[PET-OMat-S (machine-learned potential)] RbNaMg2As2 in P4mm: lowest optical phonon at the zone centre (negative if imaginary) = 68.50 cm⁻¹, mean lattice thermal conductivity at 300 K = 1.160 W/(m K), lattice thermal conductivity across the c axis at 300 K = 1.560 W/(m K), lattice thermal conductivity along the c axis at 300 K = 0.362 W/(m K), mean lattice thermal conductivity at 300 K with a single isotope of each element = 1.173 W/(m K)
[r2SCAN+rVV10] orthorhombic AuGdKSe₃ in #63: mean Bader charge (K) = 0.82 e, mean Bader charge (Gd) = 1.82 e, mean Bader charge (Au) = -0.16 e, mean Bader charge (Se) = -0.83 e
[r2SCAN with spin–orbit coupling] monoclinic Sn₈Ba₃Li₄ in #12 (remark: The undoped crystal's own electrons and holes change the coefficient by 10 μV/K or more up to 10²⁰ per cm³ at 300 K, up to 10²¹ at 600 K and up to 10²¹ at 900 K, and the second set's often at heavier doping and lower temperature too. Those values, of which some even have their sign reversed, hang on the overlap, and on giving electrons and holes the same relaxation time. r2SCAN can close a real gap. HSE06 gives these bands no gap): undoped Seebeck coefficient (best conducting, 300 K) = -54 μV/K, undoped Seebeck coefficient (best conducting, 600 K) = -70 μV/K, undoped Seebeck coefficient (best conducting, 900 K) = -70 μV/K, undoped Seebeck coefficient (second, 300 K) = -14 μV/K, undoped Seebeck coefficient (second, 600 K) = -15 μV/K, undoped Seebeck coefficient (second, 900 K) = -6 μV/K
[r2SCAN] tetragonal ZnAgCu₂Mg₂Sc₂ in #115: elastic constant (C11) = 145 GPa, elastic constant (C12) = 34.0 GPa, elastic constant (C13) = 67.5 GPa, elastic constant (C33) = 111 GPa, elastic constant (C44) = 57.3 GPa, elastic constant (C66) = 22.7 GPa
[r2SCAN] monoclinic TaCuCa₂O₆ in #11: permittivity at 633 nm (ε1) = 2.6, permittivity at 633 nm (ε2) = 5.1
[r2SCAN with spin–orbit coupling] RuMo2Se4 in P-1, electrons (remark: The undoped crystal's own electrons and holes change the coefficient by 10 μV/K or more up to 10¹⁸ per cm³ at 600 K and up to 10¹⁹ at 900 K, and the second set's often at heavier doping and lower temperature too. Those values hang on the gap, and on giving electrons and holes the same relaxation time. r2SCAN usually makes a gap too narrow. HSE06 gives these bands a gap of 0.85 eV): highest power factor over relaxation time (with a coefficient of at least 100 microvolt per K, 300 K) = 6.6 ×10¹⁰ W/(m K² s)
[PBEsol] Ti2Nb2MoCo3 in P4mm, 2 + 2 superlattice: density of states within about 0.4 eV of the Fermi level = 1.057 states/eV per atom, spin polarisation near the Fermi level = 5.70 %, largest spin moment on one atom = 0.994 μB
[r2SCAN+rVV10] monoclinic BiLa₄PSe₂ in #10: unscreened plasma energy of free electrons = 3.43 eV, least unscreened plasma energy over polarisations = 3.16 eV, lowest plasmon = 1.37 eV, width of clear window above plasmon = 0.26 eV, sunlight absorbed by an opaque piece = 63 %, daylight through a 10 nm film = 55 %
[HSE06] tetragonal Pd₂NbCd in #123: volume = 16.5 Å³/atom
[r2SCAN] triclinic W₂CuNdO₈ in #2: volume = 13.6 Å³/atom
[LDA] hexagonal close-packed Tm: isotropic shear modulus = 32.2 GPa, isotropic Young's modulus = 79.5 GPa, isotropic Poisson's ratio = 0.236, elastic constant C11 = 88.9 GPa, elastic constant C12 = 24.7 GPa, elastic constant C13 = 30.6 GPa [experimental value: shear modulus 30.4 GPa (hcp, 300 K), Young's modulus 75.5 GPa (hcp), Poisson's ratio 0.213 (hcp, 300 K), C11 92.5 GPa (ultrasonic velocities at room temperature), C12 33.5 GPa (ultrasonic velocities at room temperature)]
[MACE-MPA-0 (machine-learned potential)] monoclinic Sc₅CO₅ in #12: shear modulus (Hill average) = 107.8 GPa, Young's modulus (Hill average) = 263.2 GPa, Poisson's ratio (Hill average) = 0.221, longitudinal speed of sound in a polycrystal = 8.781 km/s, transverse speed of sound in a polycrystal = 5.255 km/s, elastic Debye temperature = 751.0 K